{"formula": "In4B2N4AsP", "sg": "Cm", "xc": "PET-OMat-S (machine-learned potential)", "atomic volume [Å³/atom]": 14.9}
{"formula": "Co5 Hf1", "sg": "F-43m", "xc": "DFT-r2SCAN", "atomic volume [Å³/atom]": 12.5}
{"formula": "La2Rh4AgSb3", "sg": "P-4m2", "xc": "DFT-r2SCAN", "atomic volume [Å³/atom]": 21.3}
{"formula": "Ga5 Pd2 Sr1", "sg": "Immm", "xc": "DFT-r2SCAN", "atomic volume [Å³/atom]": 18.8}
{"formula": "Al1 Si2 Tm2", "sg": "Immm", "measured": "volume = 19.32 Å³/atom (diffraction)", "xc": "DFT-r2SCAN", "atomic volume [Å³/atom]": 19.4}
{"formula": "Co16 Ge7 Zr6", "sg": "Fm-3m", "xc": "DFT-r2SCAN", "atomic volume [Å³/atom]": 13.4}
{"formula": "Bi1 F6 In1", "sg": "P3", "xc": "DFT-PBEsol", "remark": "doubtful: it relaxed to a cell whose proportions differ from the given one's by over 8%", "atomic volume [Å³/atom]": 17.8}
{"formula": "Al1 As1 In4 P4", "sg": "I-4m2", "case": "at 1 GPa", "xc": "DFT-HSE06", "atomic volume [Å³/atom]": 24.7}
{"formula": "O12 Sn1 V4", "sg": "P-1", "xc": "DFT-r2SCAN", "atomic volume [Å³/atom]": 13.5}
{"formula": "S4 Ti5", "sg": "I4/m", "xc": "DFT-r2SCAN", "atomic volume [Å³/atom]": 16.4}
{"formula": "HfGeTe3", "sg": "Pnma", "xc": "r2SCAN+rVV10", "atomic volume [Å³/atom]": 31.6}
{"formula": "Ge3 Mg4 Sn1 Sr4", "sg": "Pm", "xc": "PET-OMAD-S (machine-learned potential)", "atomic volume [Å³/atom]": 26.0}
{"formula": "Ge2 Mg4 Sr1", "sg": "P4₂/mnm", "xc": "DFT-r2SCAN", "atomic volume [Å³/atom]": 23.0}
{"formula": "ZnP2", "sg": "Pna21", "measured": "ZnP2 (P43212): volume = 19.82 Å³/atom (diffraction)", "xc": "MS-PBEl", "atomic volume [Å³/atom]": 19.9}
{"formula": "Ga2 In2 Ir1 Sr1", "sg": "Pmma", "xc": "DFT-r2SCAN", "atomic volume [Å³/atom]": 21.7}
{"formula": "Mg30 Ni1 O32 Sr1", "sg": "P4/mmm", "xc": "r2SCAN+U", "atomic volume [Å³/atom]": 9.6}
{"formula": "Ag1 Au1 Cu1 In1", "sg": "P4₂/mmc", "xc": "r2SCAN+SOC", "atomic volume [Å³/atom]": 16.9}
{"formula": "AlBP2", "sg": "P3m1", "xc": "HSE12", "atomic volume [Å³/atom]": 15.7}
{"formula": "Ca1 Ir4 Zr1", "sg": "F-43m", "xc": "DFT-r2SCAN", "atomic volume [Å³/atom]": 17.2}
{"formula": "Ag1 In1 S2", "sg": "R-3m", "measured": "volume = 19.76 Å³/atom (diffraction)", "xc": "DFT-HSE06", "atomic volume [Å³/atom]": 20.1}
{"formula": "Ge1 Pd1 Zr1", "sg": "P-6m2", "xc": "DFT-r2SCAN", "atomic volume [Å³/atom]": 17.2}
{"formula": "Cs2ZnGe3Se8", "sg": "P212121", "measured": "volume = 30.14 Å³/atom (293 K, diffraction)", "xc": "DFT (LDA)", "atomic volume [Å³/atom]": 27.6}
{"formula": "Co2 Ge1 Nb2 Si1", "sg": "Pmc2₁", "case": "at 12 GPa", "xc": "DFT-r2SCAN", "atomic volume [Å³/atom]": 12.9}
{"formula": "FeAsSe", "sg": "P2/m", "xc": "DFT-r2SCAN", "atomic volume [Å³/atom]": 16.2}
{"formula": "cristobalite-type AlPO₄", "sg": "I-4", "case": "+1.5% uniaxial strain along [100]", "measured": "unstrained AlPO4 (P3121): volume = 12.86 Å³/atom (diffraction)", "xc": "PET-MAD-S 1.6 (machine-learned potential)", "atomic volume [Å³/atom]": 15.7}
{"formula": "VMo0.75P0.25O5", "sg": "P4/n", "case": "random alloy", "xc": "r2SCAN+U+rVV10", "atomic volume [Å³/atom]": 12.3}
{"formula": "C1 Pd2", "sg": "I4/mcm", "xc": "PET-MAD-S 1.6 (machine-learned potential)", "atomic volume [Å³/atom]": 11.9}
{"formula": "H1 I1 Rb4 Te1", "sg": "I4mm", "xc": "PET-MAD-S 1.6+D3(BJ) (machine-learned potential)", "atomic volume [Å³/atom]": 39.4}
{"formula": "Mo6 Ta1", "sg": "I4/mmm", "xc": "HISS", "atomic volume [Å³/atom]": 15.7}
{"formula": "Ag3 O4 V1", "sg": "C2/c", "measured": "volume = 14.55 Å³/atom (153 K, diffraction)", "xc": "DFT-r2SCAN", "atomic volume [Å³/atom]": 14.4}
{"formula": "Ba12 Fe1 S20 Si3", "sg": "Pm", "xc": "r2SCAN+rVV10", "atomic volume [Å³/atom]": 26.8}
{"formula": "Cd2 S5 Se1 Zn4", "sg": "P1", "case": "+3% uniaxial strain along [001]", "xc": "Stillinger-Weber (force field)", "atomic volume [Å³/atom]": 22.2}